When Nb2P4TaV (Cm, monoclinic) is calculated with PBEsol, the mean atomic volume is 14.9 Å³/atom.
When Os (P63/mmc, hexagonal) (+2.25% shear strain between [0001] and [1-100]) is calculated with PBE, the theoretical bandgap is 0.00 eV. In the lab, unstrained Os (P63/mmc) shows a band gap of 0 eV (a metal, no gap).
We ran PBEsol on AgMo3 (Pm-3m, cubic) and found that its density is 10.68 g/cm3, its average nearest-neighbour interatomic distance is 2.792 Å, its cell parameter a is 3.948 Å and its mean bond length between the Ag site and its 12 nearest neighbours is 2.792 Å.
When C2KO6Y (P312, trigonal) is calculated with r2SCAN, the density is 2.91 g/cm3, the energy relative to competing phases is 33 meV/atom and the E_coh is 6.01 eV/atom.
When Br3V (P-1, triclinic) is calculated with HSE06, the theoretical minimum direct band gap is 2.30 eV and the density is 3.72 g/cm3. In experiments on Br3V (BiI3 type, R-3), the density is 4.2 g/cm³ (298 K, pycnometer).
We ran r2SCAN on NaWO2N (P4mm) and found that its formation enthalpy is -1.69 eV/atom.
When Ca3Mg3Sb4 (R3m, rhombohedral) is calculated with r2SCAN, the density is 3.83 g/cm3 and the E_coh is 3.07 eV/atom.
We ran r2SCAN on Ti3GaB2 (R3m) and found that its formation enthalpy is -0.67 eV/atom.
We ran a study of an altermagnet's splitting in HSE06 (with r2SCAN's k-mesh correction) on F6Ni2Pd (P42/mnm, tetragonal) and found that its average altermagnetic spin splitting (HSE06) is 0.039 eV.
We ran r2SCAN, of the electrons alone, at long wavelengths on F6IrNa3 (R-3, rhombohedral) and found that its birefringence Δn is 0.030 and its optical index n is 1.467.
We ran r2SCAN+rVV10 on Bi2Br2Ca (R-3m, rhombohedral) and found that its mean atomic volume is 35.8 Å³/atom.
When Ba2Cl2EuI4 (Cc, monoclinic) is calculated with PBE, the theoretical bandgap is 1.26 eV.